According to r2SCAN+rVV10, In3TeSe3 (R-3) (at 300 K) (remark: metallic, and in good metals electrons carry most of the heat; the lattice part leaves out scattering by electrons, so may be too high) has a lattice thermal conductivity within one 100 nm grain (a) of 1.2 W/(m K), a lattice thermal conductivity within one 100 nm grain (b) of 1.2 W/(m K) and a lattice thermal conductivity within one 100 nm grain (c) of 0.34 W/(m K).
At the r2SCAN+U level, As1 Na1 O5 V1 (#14) shows a hole mass (at 4° from the normal to the bc plane) of 3.9 m_e and a hole mass (along b) of 18 m_e.
At the LAK level, L12 FePt$_{3}$ (#221) shows a volume of 15.4 Å³/atom. Experiment gives it a volume of 14.42 Å³/atom (diffraction).
According to r2SCAN+rVV10, Bi1 Sc3 Te6 (#43) has a density of 5.86 g/cm³, an energy above competing phases of 26 meV/atom and a cohesive energy of 4.14 eV/atom.
According to r2SCAN shifted to the HSE06 gap, Cs2 F6 Sc1 Tl1 (#225) has an onset of direct absorption at 10 per μm of 6.63 eV, a direct absorption at 589 nm of 0.00 per μm and an efficiency of an ideal solar cell 0.5 μm thick by direct absorption of 0.0 %.
According to r2SCAN+rVV10 with HSE06 band edges, a native In interstitial in Bi1 In1 Te2 (#160) (defect formation energy minimized over growth conditions) (remark: further charges may be stable; The perfect crystal gains by a distortion that a defect or a carrier set off in another calculation, so it is probably unstable at 0 K, and these numbers are for the undistorted form) has a formation energy with Fermi level in mid gap of 0.62 eV.
According to r2SCAN meta-GGA, Ga3 Pt12 V1 (#123) has an elastic constant (C11) of 334 GPa, an elastic constant (C12) of 197 GPa, an elastic constant (C13) of 196 GPa, an elastic constant (C33) of 331 GPa, an elastic constant (C44) of 93.7 GPa and an elastic constant (C66) of 100 GPa.
According to r2SCAN meta-GGA, NiPd3Se (P21) has a shear modulus of 33 GPa and a Young's modulus of 92 GPa.